DFT results

When Zr substituting for V (next to 1 Rh and 13 V) in V7Rh (I4/mmm) (1 in 28) is calculated with PET-OMat-S (machine-learned potential), the ΔE_sub is 1.29 eV. We ran r2SCAN+rVV10 on Pr3CBr5 (P-1) and found that its single-crystal elastic constant C45 is 3.6 GPa, its single-crystal elastic constant C46 is -2.5 GPa and its single-crystal elastic constant C56 is 0.8 GPa. We ran PET-OMat-S (machine-learned potential) on lithium orthotantalate (P-42_1m) and found that its energy relative to the Pmn21 ordering is 70.37 meV atom⁻¹. When Sr2Sb2O2S3 (C2/m) ((001) in-plane biaxial strain of +1.2%) is calculated with DFT-PBEsol, the lowest optical-branch frequency at the BZ center (negative for an imaginary mode) is -37.22 cm^-1. We ran SevenNet-l3i5 (machine-learned potential) on BaSrRh2O6 (P3m1) and found that its lowest optical-branch frequency at the BZ center (negative for an imaginary mode) is -76.24 cm^-1. We ran DFT-PBEsol on a (11-20) thin film of SnIn2SrO6 (~11 Å thick, indexed on the ordered crystal's axes) and found that its unit-cell parameter a is 6.663 Å, its b is 8.658 Å, its average nearest-neighbour interatomic distance is 2.118 Å and its distance between the outermost atomic planes is 10.21 Å. We ran TPSS on Pb2SeS3 (Fmm2) and found that its formation energy per atom is -0.35 eV per atom. We ran r2SCAN+U on FeRuO4 (P21/c) (at 600 K) and found that its phononic part of the thermal conductivity is 7.5 W/(m·K), its lattice thermal conductivity κ_l in the absence of isotopic disorder is 7.5 W/(m·K), its lattice thermal conductivity at a crystallite size of 100 nm is 5.6 W/(m·K), its lattice contribution to the thermal diffusivity is 2.1 mm²/s, its volumetric specific heat at constant volume is 3.63 MJ/(m³ K) and its heat-capacity-weighted anharmonic linewidth (% of frequency) is 3.8. When half-Heusler SnAuSc is calculated with MS2 (remark: doubtful: the gap is so narrow that the bands may be crossed or inverted), the theoretical electronic band gap is 0.11 eV. When the (001) face of VSr2N3 (C2/c) (N-terminated, with Sr beneath) is calculated with DFT-r2SCAN, the outward shift δz of outer N atoms with respect to mid-slab is -0.10 Å. When Cr4Cu2CaBa4F28 (C2) is calculated with DFT-HSE06, the maximum magnitude of the atomic-sphere moment μ(Cr) is 2.41 μ_B and the maximum magnitude of the atomic-sphere moment μ(Cu) is 0.82 μ_B. Experiment gives unstrained ZrS (P-6m2) a = 3.446, c = 3.445 Å (powder). We ran DFT-r2SCAN on WC-type zirconium monosulfide ((10-10) in-plane biaxial strain of +2%) and found that its c is 3.531 Å, its ρ is 5.581 g cm⁻³, its average nearest-neighbour interatomic distance is 2.653 Å, its shortest S–X distance (X in the first shell) is 2.653 Å, its distance from sulfur to the furthest atom in its first coordination sphere is 2.675 Å and its relative change in the (10-10) interplanar spacing is -1.517 %. We ran DFT-PBEsol on SnInMn (I4mm) and found that its lowest optical-branch frequency at the BZ center (negative for an imaginary mode) is 53.78 cm^-1. When PbCa3Te4 (Cmmm) is calculated with r2SCAN+rVV10, the density of states effective mass for electrons is 0.64 m₀, the conduction band effective density of states N_c at room temperature is 1.3e+19 cm⁻³, the gap to the next-higher conduction band is 0.01 eV, the effective mass of a hole (m*_h) is 1.2 m₀, the hole density-of-states effective mass is 2.8 m₀ and the valence-band effective DOS at room temperature is 1.2e+20 cm⁻³. When pure-silica chabazite (SiO2) is calculated with r2SCAN+rVV10, the net magnetic moment μ is 0.00 Bohr magnetons per atom. When AuLaSi3 (I4mm) is calculated with DFT-r2SCAN, the DOS at the Fermi level (SOC included) is 0.29 per eV per atom. When Zr2S3Se (Fmm2) (P = 8 GPa) is calculated with HSE06+D3(BJ), the theoretical electronic band gap is 0.00 eV. When melt-quenched amorphous Al15.8Y9.9Si5.9Ta5.1O63.2 is calculated with a learned potential, the mass density is 4.368 g cm⁻³, the number density is 76.949 atoms/nm³ and the average cation coordination number is 5.140. When Fd-3m ZnGa2O4(100) on P42/nmc ZrO2(001) is calculated with r2SCAN+rVV10 with HSE06 band edges, the hole barrier from ZnGa2O4 into ZrO2 is -0.11 eV and the electron barrier from ZrO2 into ZnGa2O4 is -1.38 eV. We ran DFT-r2SCAN on BiIn5Ca2 (Pbam) and found that its absorption cross section per particle volume (C_abs/V) for a small sphere immersed in water, 400 to 700 nm is 12 μm²/μm³ and its absorption cross section per particle volume (C_abs/V) for a small sphere immersed in water, 700 to 1350 nm is 2.2 μm²/μm³. We ran SevenNet-l3i5 (machine-learned potential) on PdCoZr4 (P4/mmm) and found that its lowest optical-branch frequency at the BZ center (negative for an imaginary mode) is 35.59 cm^-1. When BiSbTeSe2 (alloy, R-3m) is measured, the electronic permittivity is 35 (in the basal plane, infrared reflectance and interference fringes). We ran r2SCAN+rVV10 with independent particles and HSE06's gap on BiSbTeSe2 (R3m) (cell and ions relaxed in r2SCAN+rVV10) and found that its optical permittivity ε_opt is 22.2. When V2CdO4 (Cmcm) is calculated with DFT-HSE06 (remark: not the ground state; doubtful: it relaxed to a cell whose proportions differ from the given one's by over 8%), the theoretical electronic band gap is 2.25 eV. We ran DFT-r2SCAN on AgPtSr2 (Amm2) and found that its platinum 5d occupation number per atom is 9.5, its occupied Pt 5d band center relative to the Fermi level is -2.54 eV, its silver 4d occupation number per atom is 9.9 and its occupied Ag 4d band center relative to the Fermi level is -5.23 eV.